Task: estimate the DFT-r2SCAN result for HfZr2 (P-62m).
Answer: calculated bandgap energy 0.00 eV
When HfZr2 (phase not stated) is measured, the band gap is 0 eV (a metal, no gap).

Task: estimate the DSH result for KAlSeTe (I212121).
Answer: calculated bandgap energy 3.97 eV

Task: estimate the DFT (LDA) result for Ga5P4As (Imm2).
Answer: calculated bandgap energy 1.30 eV
In experiments on Ga5P4As (alloy, F-43m), the band gap is 2.2 eV (300 K).

Task: estimate the DFT-r2SCAN result for V5Se8 (C2/m).
Answer: calculated bandgap energy 0.00 eV

Q: What does DFT-HSE06 give for GaIn5As3Sb3 (Pmm2) (ε = +3.6% along [100], all other strain components zero)?
A: The calculated bandgap energy is 0.21 eV.

Q: What does HLE17 give for Sc2NbSiO7 (Cm) (in the unit cell of Sc2NbVO7) (remark: doubtful: a missing or small moment may come from starting with too little spin, or none)?
A: The calculated bandgap energy is 0.00 eV.

Task: estimate the r2SCAN+rVV10 result for Bi2MoO5Cl2 (P2/c).
Answer: calculated bandgap energy 2.44 eV

Q: What does TPSSh give for zinc-blende gallium antimonide?
A: The calculated bandgap energy is 0.69 eV.
Measurements on it find a band gap of 0.73 eV (zinc blende, 300 K, direct).

Task: estimate the DFT-HSE06 result for CaSn2F6 (P-1).
Answer: calculated bandgap energy 4.30 eV

Task: estimate the DFT-HSE06 result for C7H3Cl2NO (P-1).
Answer: calculated bandgap energy 4.03 eV

Task: estimate the DFT-r2SCAN result for Ag3(SeO4)F (P-43m).
Answer: calculated bandgap energy 0.67 eV

Task: estimate the DFT-HSE06 result for Ruddlesden-Popper SrLa2Al2O7 (I4/mmm).
Answer: calculated bandgap energy 4.36 eV

Task: estimate the DFT-PBEsol result for Cu3Rh2Pt (P3m1).
Answer: calculated bandgap energy 0.00 eV

Q: What does DFT-HSE06 give for Li4Pt2PbGe (P-4m2)?
A: The calculated bandgap energy is 0.00 eV.

Task: estimate the r2SCAN+rVV10 result for Ba2CuAsO (P21/m).
Answer: calculated bandgap energy 0.67 eV

Task: estimate the DFT-PBEsol result for CaNiPd (Imma).
Answer: calculated bandgap energy 0.00 eV

Task: estimate the DFT-PBEsol result for Rb2YScSe3S (Pm).
Answer: calculated bandgap energy 1.53 eV

Task: estimate the DFT-HSE06 result for YNiCuSn (F-43m).
Answer: calculated bandgap energy 0.00 eV

Task: estimate the DFT-HSE06 result for FrGdZnSe3 (Cmcm).
Answer: calculated bandgap energy 3.00 eV

Task: estimate the GW (G₀W₀@HSE06) result for GeSiO4 (Cmmm).
Answer: calculated bandgap energy 6.59 eV

Q: What does r2SCAN+rVV10 give for C9H6Br3N (P-1)?
A: The calculated bandgap energy is 3.09 eV.

Task: estimate the DFT-r2SCAN result for MgPtGa3 (I4mm).
Answer: calculated bandgap energy 0.00 eV

Q: What does DFT-HSE06 give for La2SbTe3 (P4/nmm)?
A: The calculated bandgap energy is 0.00 eV.

Task: estimate the HSEsol result for the (100) facet of SrPd2Si2 (I4/mmm) (10.7 Å thick layer).
Answer: calculated bandgap energy 0.00 eV